Simulation summary

Crystal & Space group & Case & Functional & Remark & Highest phonon wavenumber at q = 0 (without LO–TO splitting) [cm⁻¹] & experimental value \\
\hline
gallium vanadate & No. 82 & at 4 GPa & r2SCAN & doubtful: it relaxed to a cell whose proportions differ from the given one's by over 8%; without LO-TO splitting & 912 & - \\
Mg4PbSiO8 & P3m1 & - & PET-OMAD-S+D3(BJ) (machine-learned potential) & without LO-TO splitting & 886 & - \\
In$_3$Sc$_3$BN$_7$ & No. 160 & - & r2SCAN & without LO-TO splitting & 690 & - \\
ZnHg$_5$Se$_2$Te$_4$ & No. 156 & on the lattice of Cd5ZnSe2Te4 & r2SCAN & without LO-TO splitting & 184 & - \\
LiGeBiTe$_3$ & No. 156 & - & PBEsol & without LO-TO splitting & 221 & - \\
TaP & I41md & - & PBEsol & without LO-TO splitting & 409 & highest zone-centre phonon = 410.9 cm⁻¹ (non-centrosymmetric body-centred tetragonal (NbAs type), single crystal, 300 K, polarized micro-Raman) \\
KPrS$_2$O$_8$ & No. 2 & - & r2SCAN & without LO-TO splitting & 1227 & - \\
Gd2Sn2O7 & Fd-3m & - & r2SCAN & without LO-TO splitting & 733 & highest zone-centre phonon = 741 cm⁻¹ (Raman) \\
VRb$_2$KO$_4$ & No. 121 & at 2.5 GPa & r2SCAN & without LO-TO splitting & 839 & - \\
In$_2$AlYN$_4$ & No. 111 & - & r2SCAN & without LO-TO splitting & 648 & - \\
La$_3$SbBiAs & No. 15 & - & PBEsol & without LO-TO splitting & 149 & - \\
Ni3Pd & Pm-3m & on the lattice of Ni3Fe & MACE-MPA-0 (machine-learned potential) & without LO-TO splitting & 299 & - \\